DFT results

Formula	Symmetry	System	Method	DMFT magnetic-ion character of the band-edge states (lesser of the two edge values, 0 if there is no gap or a broad band defines it) [%]	Electronic heat capacity coefficient by DMFT [mJ/(mol K²)]	experiment
cattierite (CoS2)	-	double counting: fixed, kelvin: 600	PBEsol+DMFT at 600 K with a fixed double counting	0.0	17.4	CoS2 (pyrite, Pa-3): Sommerfeld coefficient 21 mJ/(mol K²) (single crystal)
V2BiO6	C2/m	double counting: following, kelvin: 600	PBEsol+DMFT at 600 K	0.0	22.5	-
CoTiH	Pmma	double counting: fixed, kelvin: 600	PBEsol+DMFT at 600 K with a fixed double counting	0.0	10.8	-
KNi4Se4	Cmmm	double counting: fixed, kelvin: 600	PBEsol+DMFT at 600 K with a fixed double counting	0.0	47.7	-
spinel MgTi2S4	Fd-3m	double counting: fixed, kelvin: 600	PBEsol+DMFT at 600 K with a fixed double counting	0.0	35.7	-
Co2BaS2	I4/mmm	double counting: fixed, kelvin: 600	PBEsol+DMFT at 600 K with a fixed double counting	0.0	93.0	-
Ti3SbN	Cmcm	-	PBEsol+DMFT at 600 K with a fixed double counting	0.0	12.5	-
Co2NaS2	P-3m1	double counting: fixed, kelvin: 600	PBEsol+DMFT at 600 K with a fixed double counting	0.0	29.0	-
V2As	Pmmn	double counting: fixed, kelvin: 600	PBEsol+DMFT at 600 K with a fixed double counting	0.0	13.8	-
TiSeI	P21/m	double counting: following, kelvin: 600	PBEsol+DMFT at 600 K	0.0	8.4	-
perovskite PbRuO3	Pnma	-	PBEsol+DMFT at 600 K	0.0	26.5	-
VNi8S8	Fm-3m	double counting: fixed, kelvin: 600	PBEsol+DMFT at 600 K with a fixed double counting	0.0	15.3	-
Co4KSe4	Cmmm	double counting: fixed, kelvin: 600	PBEsol+DMFT at 600 K with a fixed double counting	0.0	109.8	-
cubic perovskite TiLaO3	-	-	PBEsol+DMFT at 600 K	0.0	7.0	-
Pd3PbO6	Cmmm	-	PBEsol+DMFT at 600 K	0.0	20	-
Ni2TlS2	I4/mmm	double counting: fixed, kelvin: 600	PBEsol+DMFT at 600 K with a fixed double counting	0.0	16.0	Ni2TlS2 (I4/mmm): Sommerfeld coefficient 30.55 mJ/(mol K²) (below 6 K, from the heat capacity, on a single crystal)